## wurtzite magnesium selenide, As<sub>Se</sub> center, under the most favorable growth conditions for the defect
r²SCAN+rVV10 with HSE06 band edges results
formation energy ΔE<sub>f</sub> with the Fermi level at the center of the bandgap: 1.21 eV

## RbLaGe<sub>2</sub>Cl<sub>8</sub> (P-1, No. 2)
r²SCAN+rVV10 shifted to the HSE06 gap results
principal refractive index at 589 nm (37° from a): 1.82
index of refraction at 589 nm almost perpendicular to the ab-plane: 1.89
refractive index at 589 nm in a direction 38° from the b axis: 1.95

## MgPd<sub>2</sub>ZnAl<sub>2</sub> (P-3m1, No. 164)
r2SCAN results
mean Mg Bader volume: 5.3 Å^3
mean Pd Bader volume: 25.0 Å^3
mean Zn Bader volume: 16.4 Å^3
mean Al Bader volume: 8.7 Å^3

## LiAlGeS<sub>4</sub> (I-4, No. 82)
r²SCAN+rVV10 results
compression modulus: 37 GPa

## LaNi<sub>2</sub> (I4<sub>1</sub>/amd, No. 141)
r2SCAN results
compression modulus: 92 GPa

## CaCm<sub>2</sub>H<sub>8</sub> (Immm, No. 71)
r2SCAN results
E_above_hull: 7 meV atom⁻¹
crystal binding energy relative to isolated atoms: 3.19 eV per atom
theoretical density: 7.99 g/cm3
total magnetization: 0.00 μB per formula unit
formation energy with SOC: -0.615 eV per atom

## Fe2MnSi (P4/mmm)
r2SCAN results
Fe magnetic moment: 2.44 μ_B
Mn magnetic moment: 2.70 μ_B
Si magnetic moment: -0.20 μ_B
expt.: Fe2MnSi (L2_1 full Heusler, Fm-3m): ordered moment 2.3 μB (for Mn, neutron diffraction)

## RbNiThS<sub>3</sub> (Cmcm, No. 63)
r²SCAN+rVV10 results
barycentre of the filled part of the Th 5f band referenced to the valence band edge E<sub>v</sub>: -2.00 eV
3p-projected electron count per S site in the occupied bands: 4.7
barycentre of the filled part of the S 3p band referenced to the valence band edge E<sub>v</sub>: -3.16 eV